a-Si0.61Al0.15Mg0.13B0.11OxNy (N/(N+O) = 0.45) was studied in r2SCAN+rVV10 (remark: a learned potential made the glass), where its electronic dielectric constant equals 3.13 and its ε(0) equals 8.10. Within DFT-r2SCAN, CsScSn2F8 (space group P-1, No. 2) is found to have a zz component of the Cs electric-field-gradient tensor in its principal axis system of 10.7 ×10²¹ V/m², an EFG asymmetry (Cs) of 0.56, a modulus of the cesium nuclear quadrupole coupling e²Qq/h of 0.886 MHz, a highest NQR transition frequency for Cs of 0.184 MHz, a zz component of the Sc electric-field-gradient tensor in its principal axis system of -1.65 ×10²¹ V/m² and an EFG asymmetry (Sc) of 0.87. Al7C3N3 (space group P63mc) was studied in DFT-r2SCAN, where its theoretical density equals 3.08 g/cm³, its energy relative to competing phases equals 110 meV/atom, its crystal binding energy relative to isolated atoms equals 5.56 eV per atom and its total DOS at the Fermi energy equals 0.10 per eV per atom. Measurements on it find a density of 3.046 g/cm³. Y4Se3STe2 (space group C2, No. 5) was studied in DFT-PBEsol, where its V/N equals 30.4 Å³ per atom. Within r2SCAN with HSE06 band edges, GaN(10-10) covered by Hf (remark: this method failed its lab check) is found to have an n-type barrier height of 0.10 eV and a p-type barrier height of 3.05 eV. Ga2B2AsPSb2 (space group C2) was studied in DFT-HSE06, where its maximum zone-centre phonon frequency ω_max of the modelled cell equals 649.0 cm-1 and its energy of mixing ΔE_mix (reference states: GaBPSb and GaBAsSb, both in space group I212121) equals -3.057 meV/atom. Mg3AgSn2 (space group P4/mmm, No. 123) was studied in DFT-r2SCAN, where its free-carrier plasma frequency equals 8.56 eV, its vF,rms equals 12.3 ×10⁵ m/s, its ρ0λ product equals 8.82 ×10⁻¹⁶ Ω m², its minimum plasma frequency equals 7.56 eV, its maximum plasma energy ħω_p equals 9.01 eV and its resistivity–mean free path product along the best axis equals 8.36 ×10⁻¹⁶ Ω m². an AlY electrode on a-HfO2 was studied in DFT-r2SCAN (remark: a learned potential made the glass), where its work function of the separated electrode equals 2.99 eV and its work per unit area to separate the interface without relaxation equals 2.86 J m⁻². Ta3SiN4 (space group Pm-3m) was studied in DFT-r2SCAN, where its lattice mismatch strain on AlN(0001) (best symmetry-preserving match) equals 0.1 %, its minimum matching area on AlN(0001) within 2% lattice mismatch equals 33 Å², its epitaxial strain on AlN(0001) (best simple symmetry-preserving lattice match) equals 0.1 % and its epitaxial strain on AlN(0001) (best simple match) equals 0.1 %. Ag2GeO3 (space group Cmc21) was studied in DFT-r2SCAN, where its silver 4d occupation number per atom equals 9.9, its occupied Ag 4d band centre relative to the VBM equals -2.22 eV, its germanium 4s occupation number per atom equals 0.5, its occupied Ge 4s band centre relative to the VBM equals -8.33 eV, its germanium 4p occupation number per atom equals 1.0 and its occupied Ge 4p band centre relative to the VBM equals -5.24 eV. Within r2SCAN with HSE06 band edges, O on S's site in rock-salt MgS (space group Fm-3m) (in the growth that favours it most) is found to have a ΔEf(q = +2) with the Fermi energy at the VBM of 1.42 eV, a ΔEf(q = +1) with the Fermi energy at the VBM of 1.39 eV, a ΔEf(q = 0) with the Fermi energy at the VBM of 1.46 eV, a ΔEf(q = -1) with the Fermi energy at the VBM of 5.66 eV and a ΔEf(q = -2) with the Fermi energy at the VBM of 9.88 eV. MgHgCdSe3 (space group P3m1) was studied in GLLB-SC, where its hole effective mass (harmonic mean over directions) equals 0.268 mₑ. Within r2SCAN with HSE06 band edges, ScWN3 (space group P21/m) is found to have a p-type doping limit above the VBM of 1.16 eV and an n-type doping limit (E_CBM − EF) of -0.22 eV. MgGa2GeN4 (space group I-42m, No. 121) was studied in DFT-r2SCAN, where its theoretical density equals 5.27 g/cm³, its energy relative to competing phases equals 24 meV/atom and its crystal binding energy relative to isolated atoms equals 4.47 eV per atom. Within r2SCAN+U, NaYCoWO6 (space group P2_1, No. 4) is found to have a rigidity modulus of 65.9 GPa, an elastic modulus of 172 GPa, a negative ratio of transverse to axial strain of 0.30, a theoretical density of 6.50 g/cm³, an incompressibility K of 144 GPa and a universal elastic anisotropy index of 0.04. Within DFT-r2SCAN, La5Sn3I (space group P6_3/mcm, No. 193) is found to have a density of states at the Fermi level of 0.41 per eV per atom. Sr3Ta2O8 (space group C2/c, No. 15) was studied in DFT-r2SCAN, where its electron Fröhlich coupling constant equals 4.39, its electron polaron binding energy equals 298 meV, its Fröhlich coupling constant α for holes equals 8.25 and its mean longitudinal optical phonon energy equals 64 meV. the SiO2(100) (I-42d)/cubic AlAs(110) heterojunction was studied in r2SCAN+rVV10 with HSE06 band edges, where its valence band offset (SiO2 relative to AlAs) equals -3.98 eV and its conduction band offset (SiO2 relative to AlAs) equals 1.86 eV. Within DFT-r2SCAN, wurtzite GaN (+3% biaxial strain in (11-20), no Poisson relaxation) is found to have a static dielectric constant of 10.9. Measurements on unstrained GaN (hexagonal, P63mc) find a static permittivity of 9 (298 K). Within DFT-r2SCAN, Ba2Fe2OS2F2 (space group I4/mmm) is found to have a zz component of the O electric-field-gradient tensor in its principal axis system of -4.73 ×10²¹ V/m², an EFG asymmetry (O) of 0.08, a modulus of the oxygen nuclear quadrupole coupling e²Qq/h of 2.93 MHz, a highest NQR transition frequency for O of 0.877 MHz, a zz component of the S electric-field-gradient tensor in its principal axis system of -2.72 ×10²¹ V/m² and an EFG asymmetry (S) of 0.00. Pb2NiUS5 (space group Cmc2_1, No. 36) was studied in DFT-r2SCAN, where its free-carrier plasma frequency equals 0.86 eV, its vF,rms equals 1.30 ×10⁵ m/s, its ρ0λ product equals 95.9 ×10⁻¹⁶ Ω m², its minimum plasma frequency equals 0.29 eV, its maximum plasma energy ħω_p equals 1.42 eV and its resistivity–mean free path product along the best axis equals 37.3 ×10⁻¹⁶ Ω m². Within B3LYP, KTP-type TlTiO(PO4) is found to have a unit cell dimension a of 13.109 Å, a lattice parameter b of 6.570 Å and a length of lattice vector c of 10.654 Å. In the lab, it shows a = 12.906, b = 6.468, c = 10.519 Å (293 K, diffraction, on the paper's own axes). Within r2SCAN+D3(BJ)-ATM, Al5P2As3 (space group C2) is found to have a hole effective mass (harmonic mean over directions) of 0.308 mₑ. Y3RuO7 (space group Amm2) was studied in r2SCAN and HSE06, where its C44 equals 87.9 GPa, its C55 equals 74.5 GPa and its C66 equals 107 GPa.